Simulation summary

C$_3$V$_2$Zr in I4/mmm, in the unit cell of ZrTa$_2$C$_3$
functional: r2SCAN
density of electronic states g(E) within roughly 0.2 eV on either side of the Fermi level: 0.674 states/eV per atom
isotropically averaged Drude plasma energy: 4.074 eV
Drude ħω_p (ab-plane component): 4.199 eV
ħω_p,c: 3.813 eV
direction-averaged ρλ: 10.11 10⁻¹⁶ Ω m²
basal-plane resistivity scaling figure of merit (ρ$_{0λ}$): 9.595 10⁻¹⁶ Ω m²

Hf2CP in R3m
functional: r²SCAN+D3(BJ)-ATM
density of electronic states g(E) within roughly 0.2 eV on either side of the Fermi level: 0.459 states/eV per atom
average Fermi velocity: 4.086 10⁵ m/s

Na$_2$Zn in I4/mcm
functional: optB88-vdW
density of electronic states g(E) within roughly 0.2 eV on either side of the Fermi level: 0.369 states/eV per atom
modulus of rigidity (Hill average): 12.52 GPa
Young's modulus (Voigt–Reuss–Hill average): 31.51 GPa
C11: 32.45 GPa
C12: 17.14 GPa
C13: 11.97 GPa

Cu3Au-type HfRh$_3$, -3.6% biaxial strain parallel to (001)
functional: PBE
density of electronic states g(E) within roughly 0.2 eV on either side of the Fermi level: 0.858 states/eV per atom
average Fermi velocity: 4.511 10⁵ m/s

MnP-type tungsten monophosphide in Pnma, ε_[100] = +0.5%, uniaxial
functional: r2SCAN
density of electronic states g(E) within roughly 0.2 eV on either side of the Fermi level: 0.377 states/eV per atom

fluorite-type titanium dihydride
functional: PBE
density of electronic states g(E) within roughly 0.2 eV on either side of the Fermi level: 0.585 states/eV per atom
average Fermi velocity: 1.894 10⁵ m/s

rock-salt titanium monocarbide, +2.4% biaxial strain parallel to (001)
functional: rev-vdW-DF2
density of electronic states g(E) within roughly 0.2 eV on either side of the Fermi level: 0.154 states/eV per atom
average Fermi velocity: 5.550 10⁵ m/s
isotropically averaged Drude plasma energy: 3.473 eV
Drude ħω_p (ab-plane component): 3.502 eV
ħω_p,c: 3.412 eV
direction-averaged ρλ: 24.71 10⁻¹⁶ Ω m²

Li5Sn2 in R-3m, (0001) surface, 13.2 Å film
functional: PBE+SOC
density of electronic states g(E) within roughly 0.2 eV on either side of the Fermi level: 0.469 states/eV per atom

blue gold (AuIn$_2$), at 4 GPa
functional: WC+SOC
density of electronic states g(E) within roughly 0.2 eV on either side of the Fermi level: 0.327 states/eV per atom
average Fermi velocity: 11.29 10⁵ m/s

iridium (Ir)
functional: AM05
density of electronic states g(E) within roughly 0.2 eV on either side of the Fermi level: 0.890 states/eV per atom
average Fermi velocity: 8.080 10⁵ m/s
isotropically averaged Drude plasma energy: 10.70 eV
direction-averaged ρλ: 3.700 10⁻¹⁶ Ω m²
experiment: Ir (Fm-3m): product of resistivity and mean free path = 3.8 10⁻¹⁶ Ω m² (film, 295 K, by Fuchs' model, Fuchs-Sondheimer fit of resistivity against thickness)

N$_3$Ta$_2$V in P-6m2
functional: PBEsol
density of electronic states g(E) within roughly 0.2 eV on either side of the Fermi level: 0.080 states/eV per atom
modulus of rigidity (Hill average): 253.1 GPa
Young's modulus (Voigt–Reuss–Hill average): 613.2 GPa
C11: 654.3 GPa
C12: 202.5 GPa
C13: 152.7 GPa

MoRu in R-3m
functional: optB86b-vdW
density of electronic states g(E) within roughly 0.2 eV on either side of the Fermi level: 1.033 states/eV per atom
average Fermi velocity: 5.647 10⁵ m/s